Formula  Symmetry  System  measured  Method  Remark  Result
sphalerite zinc(II) selenide  -  N on the Se site complexed with N on the Se site (NSe–NSe)  -  HSE  -  metastable trap level Et − Ev (−1/−2) 0.76 eV; metastable trap depth Ec − Et (−1/−2) 1.65 eV
SrGa₂B₂O₇  R32  -  SrGa2B2O7 (Cmcm): volume = 11.67 Å³/atom (diffraction)  GGA-PBEsol  -  V/N 14.6 A^3/atom
IrPtGe₂  Pmc2₁  -  -  r²SCAN  -  unscreened plasma frequency 3.83 eV; r.m.s. Fermi speed 7.97 ×10⁵ m/s; electrical resistivity times electron MFP 27.3 ×10⁻¹⁶ Ω m²; lowest Drude plasma frequency 2.84 eV; largest intraband plasma frequency 5.20 eV; electrical resistivity times electron mean free path (ρ·λ) for transport along the best axis 14.6 ×10⁻¹⁶ Ω m²
Mn₂FeN₂  I4/mmm  -  -  r²SCAN  -  energy of cohesion 4.60 eV atom⁻¹; calculated density 6.26 g/cm³
ZrTi₂Ni₉  R3̄m  -  -  r²SCAN  -  lightness (L*) 85; CIE 1976 a* coordinate -2; b* 0.00; C* (CIELAB color) 2
LaTaON2  Pmc21  -  -  r²SCAN  -  E_above_hull 11 meV/atom; energy of cohesion 7.10 eV atom⁻¹; calculated density 9.06 g/cm³; ΔEf with SOC -2.237 eV atom⁻¹
HfCuSn  F4̄3m  -  -  PET-OMat-S (machine-learned potential)  -  bulk modulus K 103 GPa
C₉H₁₈N₄O₆  P1  -  -  r2SCAN+rVV10 shifted to the HSE06 gap  -  principal refractive index at 589 nm (19° from b) 1.51; 589 nm refractive index along an indicatrix axis inclined at 32° to a 1.64; n at 589 nm along the indicatrix axis 34° from the crystallographic c axis 1.67
Cs2TlMo3F12  C2/m  -  -  r2SCAN+U shifted to the HSE06 gap  -  optical absorption edge at 1 μm⁻¹ (direct transitions only) 4.33 eV; calculated energy difference ΔE (absorption onset minus band gap) 1.00 eV; optical absorption edge at 10 μm⁻¹ (direct transitions only) 5.70 eV; direct absorption coefficient at 589 nm 0.00 per μm; ideal PCE at 0.5 μm absorber thickness (direct transitions only) 0.2 %
3R-tungsten diselenide  R3m  As on the Se site (AsSe), on the 3a site, fractional coordinates 0, 0, 0.25  -  HSE  -  trap level Et − Ev (0/−1) 0.09 eV; trap depth Ec − Et (0/−1) 1.45 eV
Zr2CoBi  P21/m  -  -  r²SCAN  -  mean combined spin moment of each Co atom and the polarization it induces 0.74 μ_B
K₆Na₂BaPdSc₄O₁₂  P1̄  -  -  r²SCAN  -  magnetization M 0.00 μB per atom
ordered Cd₀.₅Zn₀.₅S  R3m  under +1.5% shear between [0001] and [112̄0]  -  Stillinger-Weber (force field)  -  strain energy 0.487 meV/atom; τ 0.459 GPa
InPSeS3  P1  electrons  -  r2SCAN + SOC  -  S at carrier concentration 1e+18 cm⁻³ and T = 600 K -646 μV/K; S at carrier concentration 1e+19 cm⁻³ and T = 600 K -449 μV/K; S at carrier concentration 1e+20 cm⁻³ and T = 600 K -260 μV/K; S at carrier concentration 1e+21 cm⁻³ and T = 600 K -112 μV/K
BeZn₂SSe₂  Imm2  -  -  PET-OMAD-S (machine-learned potential)  -  VRH shear modulus G 35.39 GPa; aggregate Young's modulus Y (VRH) 91.10 GPa; isotropic Poisson ratio (VRH) 0.287; longitudinal wave velocity of the polycrystalline aggregate 5.021 km/s; polycrystalline transverse sound velocity 2.744 km/s; θD from the mean sound velocity 338.9 K
silver chromium disulfide  P6₃/mmc  -  -  r²SCAN  -  shear elastic modulus 21.7 GPa; tensile modulus 59.6 GPa; Poisson's coefficient ν 0.37; calculated density 4.75 g/cm³; bulk modulus of elasticity 70.7 GPa; A^U 10
MgO  Fm-3m  N on O's site next to a vacancy of Mg  -  HSE  N_O–v_Mg can rearrange into a lower defect; shallow levels aren't counted  lowest stable charge state q_min -3 e
Na₃CeBi₃Se₈  R3̄m  -  -  r2SCAN+rVV10  -  Se 4p orbital occupancy per atom 4.7; mean energy of the filled selenium 4p states measured from the valence band edge -1.57 eV
chalcopyrite cadmium silicon arsenide  -  -  -  r²SCAN  -  DOS effective mass md* of the conduction band 0.082 m_e; Nc at 300 K 5.9e+17 per cm³; E_CB2 − E_CB1 0.29 eV; valence-band hole effective mass 0.29 m_e; hole DOS mass mdh 0.31 m_e; valence band effective density of states Nv at 300 K 4.4e+18 per cm³
K₂NpSnS₄  P2/m  -  -  r2SCAN+rVV10  -  magnetization M 0.00 μB per atom
Cd₄Pd₂GaAl  P6̄m2  -1.2% biaxial strain parallel to (0001)  -  r2SCAN+rVV10  -  DOS within ~0.2 eV of EF 0.200 states/eV per atom
Y₄Al₃Si  Imm2  -  -  r²SCAN  -  average Bader volume of Y 18.5 Å^3; average Bader volume of Al 28.6 Å^3; average Bader volume of Si 33.7 Å^3
Mg3Pt12Al  P4/mmm  -  -  r²SCAN  -  average Bader charge of Mg 1.66 e; average Bader charge of Pt -0.60 e; average Bader charge of Al 2.18 e
AlB₄N₅  I4̄  +4.5% biaxial strain parallel to (001), zero out-of-plane strain  -  rSCAN  -  strain energy 62.25 meV/atom; ⟨σ∥⟩ (tension positive) 30.68 GPa